Q: What does r2SCAN+rVV10 give for melt-quenched amorphous Al0.39Hf0.37Nb0.24O1.925 (remark: a learned potential made the glass)?
A: The electronic dielectric constant is 4.03 and the static dielectric constant is 16.6.

Task: estimate the r2SCAN+rVV10 result for V(CN2)F (Cmcm).
Answer: mean Bader charge (V) 1.91 e, mean Bader charge (C) 1.88 e, mean Bader charge (N) -1.53 e and mean Bader charge (F) -0.74 e

Task: estimate the r2SCAN+rVV10 result for monolayer α-In2Se3 (tetrahedral In down) on Sb(0001).
Answer: unrelaxed work of separation 0.225 J/m², spacing 3.53 Å, work function of the contact 4.02 eV and change of vacuum level on adding the sheet 1.51 eV

Task: estimate the r2SCAN result for Ca3Ni2Zn7 (R-3m).
Answer: states at the Fermi level per eV per atom of its element (Ca 3d) 0.59, states at the Fermi level per eV per atom of its element (Ni 3d) 0.73 and states at the Fermi level per eV per atom of its element (Zn 3d) 0.009

Q: What does r2SCAN+rVV10 give for CsTlAgCl4 (Cmcm)?
A: The formation energy is -1.30 eV/atom.

Task: estimate the r2SCAN result for AuInGa2 (P2_1/m).
Answer: states at Fermi level with spin-orbit coupling 0.31 per eV per atom

Q: What does r2SCAN shifted to the HSE06 gap give for BaTiF6 (R-3m)?
A: The refractive index at long wavelengths is 1.59, the electronic permittivity is 2.53, the refractive index at 589 nm is 1.60, the birefringence at long wavelengths is 0.028, the birefringence at 589 nm is 0.029 and the Abbe number is 57.

Task: estimate the r2SCAN result for Rb2PdPu3O12 (C2/m).
Answer: nearest neighbours (Pu–O) 1.91 Å, nearest neighbours (Pd–O) 1.97 Å and nearest neighbours (Rb–O) 3.18 Å

Task: estimate the HSE06 result for a substitutional magnesium impurity at the copper site next to a substitutional chlorine impurity at the oxygen site (Mg_Cu–Cl_O) in cuprite Cu2O (remark: Cl_O–Mg_Cu can rearrange into a lower defect).
Answer: binding energy (positive if they attract) (Cl_O(+1) + Mg_Cu(+1) → Cl_O–Mg_Cu(+2)) -0.19 eV and binding energy (positive if they attract) (Cl_O(0) + Mg_Cu(+1) → Cl_O–Mg_Cu(+1)) 0.50 eV

Q: What does r2SCAN+rVV10 give for In2VTe4 (P-3m1)?
A: The volume is 33.0 Å³/atom.

Q: What does r2SCAN with HSE06 band edges give for N on O's site in beta-Zn2P2O7 (C2/m) (site 2c at 0 0 0.5)?
A: The zero phonon line (electron capture at charge 0) is 4.10 eV, the relaxation energy (electron capture at charge 0) is 1.43 eV, the mean phonon energy (electron capture at charge 0) is 89 meV, the classical barrier to nonradiative capture (electron capture at charge 0) is 1.24 eV, the emission peak if radiative (electron capture at charge 0) is 2.67 eV and the emission width at 300 K (electron capture at charge 0) is 0.87 eV.

Task: estimate the rVV10 result for SO3 (P2_1/c) (remark: without LO-TO splitting).
Answer: highest zone-center phonon 1429 cm-1

Task: estimate the PET-OMat-S (machine-learned potential) result for Fe3CoPt2 (P2/m) (-3.6% isotropic strain within the (010) plane).
Answer: volume 12.2 Å³/atom

Task: estimate the r2SCAN+rVV10 result for InIBr2 (C2/m).
Answer: formation energy -0.88 eV/atom

Task: estimate the r2SCAN+rVV10 result for palladium diantimonide (100) deposited on aluminum(100).
Answer: work of separation 1.44 J/m², shortest distance across 2.56 Å and contact potential 0.471 eV

Task: estimate the r2SCAN result for CrAlB4 (Immm).
Answer: field gradient Vzz (Cr) -3.42 ×10²¹ V/m², field gradient's asymmetry (Cr) 0.48, quadrupole coupling size (Cr) 12.4 MHz, highest NQR line (Cr) 6.44 MHz, field gradient Vzz (Al) 0.51 ×10²¹ V/m² and field gradient's asymmetry (Al) 0.00

Q: What does SG4 give for In5GaP4Sb2 (C222)?
A: The lowest optical phonon at the zone centre (negative if imaginary) is 39.08 cm⁻¹.

Task: estimate the HSE06 result for LiCaLaS3 (Pnma).
Answer: computed band gap 2.76 eV

Q: What does r2SCAN give for CeCr2Al20 (Fd-3m)?
A: The mean on site force constant (Ce) is 128 N/m, the mean on site force constant (Cr) is 181 N/m and the mean on site force constant (Al) is 107 N/m.

Q: What does r2SCAN give for YGaIrO6 (P-31c)?
A: The vibrational free energy (50 K) is 68 meV/atom, the vibrational free energy (100 K) is 66 meV/atom, the vibrational free energy (200 K) is 58 meV/atom, the vibrational free energy (298 K) is 42 meV/atom, the vibrational free energy (600 K) is -43 meV/atom and the vibrational free energy (1000 K) is -210 meV/atom.

Q: What does r2SCAN+rVV10 and r2SCAN give for LiC5H3O2N4·2H2O (P1)?
A: The electron Frohlich coupling is 2.86, the electron polaron binding is 258 meV, the hole Frohlich coupling is 4.53 and the mean longitudinal polar phonon is 87 meV.

In the lab, Co2B2O5 (P-1) shows a volume of 9.73 Å³/atom (diffraction).
Q: What does r2SCAN+U give for Co2B2O5 (P-1)?
A: The volume is 9.7 Å³/atom.

Q: What does r2SCAN give for ordered In0.5Ga0.5 (P2_1/m)?
A: The elastic constant (C44) is 5.2 GPa, the elastic constant (C55) is 23.2 GPa, the elastic constant (C66) is 19.8 GPa, the elastic constant (C15) is -3.5 GPa, the elastic constant (C25) is 2.5 GPa and the elastic constant (C35) is 3.1 GPa.

Task: estimate the r2SCAN result for Sc2InC (P63/mmc).
Answer: density 4.85 g/cm³, energy above competing phases 4 meV/atom, cohesive energy 5.19 eV/atom and states at Fermi level 0.26 per eV per atom